Values from experiment

formula, source, conventional cell volume [Å³]
"NiHg (P4/mmm, 2 atoms per cell, diffraction)", measured, 28
"Sc (hcp, P63/mmc, 2 atoms per cell, 298 K)", measured, 50